Simulation summary

r²SCAN run on CoAl(BO₃)₂ [P2/c, No. 13] finished: net magnetization = 0.0 Bohr magnetons per atom
r2SCAN+rVV10 run on NiAu3Bi8 [R-3] finished: ħω_p = 4.78 eV, square root of the mean-square Fermi velocity = 6.62 ×10⁵ m/s, product of resistivity and mean free path = 15.0 ×10⁻¹⁶ Ω m², plasma frequency along the direction where it is lowest = 4.71 eV, Drude plasma energy (maximum over directions) = 4.81 eV, product of resistivity and electron mean free path along the most favourable axis = 14.7 ×10⁻¹⁶ Ω m²
HSE run on Ta₂NbC₂N [Cm, No. 8] finished: DOS within ~0.4 eV of EF = 0.471 states/eV per atom, ΔH_mix relative to Ta₂NbN₃ (Amm2) and Ta₂NbC₃ (Amm2) = -13.47 meV per atom
r2SCAN+rVV10 run on KAg3ZrS4 [P-43m] finished: DOS effective mass md* of the conduction band = 0.35 m_e, effective conduction band density of states (300 K) = 5.1e+18 cm⁻³, energy separation to the next conduction band = 1.17 eV, hole mass = 0.91 m_e, hole density-of-states effective mass = 2.2 m_e, valence-band effective DOS at 300 K = 8.2e+19 cm⁻³
r²SCAN run on 1:2 ordered perovskite Ba₃ZnTa₂O₉ finished: elastic stiffness C11 = 268 GPa, elastic stiffness C12 = 101 GPa, elastic stiffness C13 = 86.5 GPa, elastic stiffness C33 = 287 GPa, elastic stiffness C44 = 61.2 GPa, elastic stiffness C14 = 21.2 GPa
rVV10+SOC run on LaRuIrAs₂ [I-4m2, No. 119] finished: DOS within ~0.4 eV of EF = 0.608 states/eV per atom
r²SCAN run on Co₃Sb₅As [P2/m, No. 10] finished: per-atom electron population of the occupied As(4s) states = 1.7, As 4s-band center vs. EF (occupied states) = -10.91 eV, per-atom electron population of the occupied As(4p) states = 3.5, As 4p-band center vs. EF (occupied states) = -3.24 eV
r²SCAN run on NaSr2Se [P4/nmm] finished: ρ = 2.92 g/cc, energy above the lowest-energy combination of other phases = 38 meV per atom, cohesive energy (E_coh) = 2.95 eV atom⁻¹, N(EF) = 0.47 per eV per atom
r²SCAN run on SrV4S7 [P21/c] finished: ⟨V_Bader⟩(Sr) = 20.3 Å³, ⟨V_Bader⟩(V) = 9.5 Å³, ⟨V_Bader⟩(S) = 24.2 Å³
r²SCAN run on Mg₂In₃Ga₂ [P-1, No. 2] finished: elastic stiffness C44 = 21.2 GPa, elastic stiffness C55 = 25.2 GPa, elastic stiffness C66 = 20.3 GPa, elastic stiffness C14 = 0.5 GPa, elastic stiffness C15 = -3.1 GPa, elastic stiffness C16 = 5.7 GPa
r²SCAN run on Gd₄RhIn [F-43m, No. 216] finished: g(EF) = 0.74 per eV per atom
r²SCAN run on Fe3VSe4 [P-4], at 300 K finished: cutoff frequency for 50% of the phonon heat transport in 100 nm grains = 43 cm^-1, cutoff frequency for 90% of the phonon heat transport in 100 nm grains = 113 cm^-1
r2SCAN + spin-orbit coupling run on Cs₂KGa₃F₁₂ [R-3m, No. 166] finished: SOC-induced valence-band spin splitting = 0.00 meV, coefficient α of the SOC-induced valence-band spin splitting = 0.00 eV Å, spin splitting ΔCB = 0.00 meV, SOC-induced spin-splitting parameter α (conduction band) = 0.00 eV Å
r2SCAN+rVV10 run on K₂VAs₂ [Ibam, No. 72] finished: hole eff. mass (c direction) = 0.11 m_e
r2SCAN+D3(BJ)-ATM run on CsScS₂ [P6₃/mmc, No. 194], external pressure of 3 GPa finished: lowest zone-center optical phonon frequency (negative if imaginary) = 55.25 cm^-1, average ε∞ = 5.532, directionally averaged long-wavelength refractive index = 2.352, Δn (ne − no) = -0.183
r2SCAN+rVV10 run on Sr6TeS4 [Cmcm] finished: E_hull = 88 meV per atom, cohesive energy (E_coh) = 4.50 eV atom⁻¹, ρ = 3.90 g/cc, formation energy with SOC = -2.092 eV atom⁻¹
r²SCAN run on ZrZn₈ [I4/mmm, No. 139] finished: atomic volume = 15 A^3/atom
r²SCAN run on LiAc₂NpS₅ [Cmc2₁, No. 36] finished: ⟨V_Bader⟩(Li) = 3.5 Å³, ⟨V_Bader⟩(Ac) = 24.2 Å³, ⟨V_Bader⟩(Np) = 21.0 Å³, ⟨V_Bader⟩(S) = 29.6 Å³
r²SCAN run on Zr₃Ni₄Bi₄ [I-42m, No. 121] finished: max. thickness-shear k² = 0.2 %, max. e31,f (clamped film) = 0.18 C/m², largest piezoelectric energy harvesting (PEH) figure of merit = 0.15 GPa
r²SCAN run on iridarsenite (IrAs₂) finished: ΔHf = -0.6 eV atom⁻¹
MS0 run on HgGa₄P₄Se [R3m, No. 160] finished: atomic volume = 22 A^3/atom
PBEsol+DMFT run on TiCoNiGa [F-43m, No. 216] finished: long-time d-shell moment in the paramagnet (maximum over sites) = 0.464 μ_B, largest unscreened (instantaneous) d-shell local moment = 1.587 μ_B
r2SCAN+rVV10 with independent particles and HSE06's gap, where absorption reaches 1 per μm run on Bi₄GeTe₇ [P-3m1, No. 164], structure from r2SCAN with the rVV10 vdW correction finished: calculated optical band gap = 1.08 eV [experiment: band gap 0.17 eV (layered, alternating Bi2Te3 quintuple and GeBi2Te4 septuple layers, PbBi4Te7 type, single crystal, 23 K, ARPES)]
LDA (VWN) run on W₂Mo₂Si₅Ge₃ [I4mm, No. 107] finished: calculated band gap = 0.0 eV
r²SCAN run on La₃Ni₂Sn₇ [Cmmm, No. 65], Sn-119 Moessbauer spectrometry finished: average isomer shift relative to CaSnO₃ or SnO₂ = 2.08 mm/s
r2SCAN+rVV10 run on CsSmMnSe3 [Cmcm], at 300 K finished: grain-interior phonon thermal conductivity parallel to a at 100 nm grain size = 1.8 W/(m·K), b-axis lattice thermal conductivity of a single 100 nm grain = 0.47 W/(m·K), lattice thermal conductivity κL of an individual 100 nm crystallite along the c axis = 1.1 W/(m·K)
r2SCAN+rVV10 run on La3MgBi5 [P63/mcm] finished: ⟨ε2^inter⟩ (800–2500 nm) = 26
r²SCAN run on ZrTc2 [P63/mmc] finished: ΔHf = -0.4 eV atom⁻¹
r2SCAN+rVV10 run on La5IrS4 [I4/m] finished: spectral reflectance R(λ) at 450 nm = 30 %, spectral reflectance R(λ) at 550 nm = 17 %, spectral reflectance R(λ) at 633 nm = 25 %, spectral reflectance R(λ) at 650 nm = 30 %
r2SCAN+DMFT at 600 K with a fixed double counting, paramagnetic run on Gd₄CoCd [F-43m, No. 216] finished: charge gap of the paramagnetic DMFT solution = 0.0 eV, DMFT mass enhancement 1/Z = 1.03, Sommerfeld coefficient γ per formula unit from DMFT = 9.5 mJ/(mol K²), maximum DMFT instantaneous local moment √⟨m_z²⟩ = 1.39 μ_B, max. long-lived local moment mz (DMFT, PM phase) = 0.00 μ_B
r²SCAN run on Li₂CuP₂O₇ [C2/c, No. 15], T = 300 K finished: frequency at which the normalised accumulated lattice thermal conductivity reaches 50% = 50 cm^-1
r2SCAN shifted to the HSE06 gap run on Cu2GaAlS4 [I-4] finished: refractive index extrapolated to infinite wavelength = 2.47, ion-clamped dielectric constant = 6.08, real refractive index (589 nm) = 2.61, optical anisotropy Δn in the long-wavelength limit = 0.014, birefringence at a wavelength of 589 nm = 0.011, direct optical absorption onset E_onset at 1 μm⁻¹ = 2.74 eV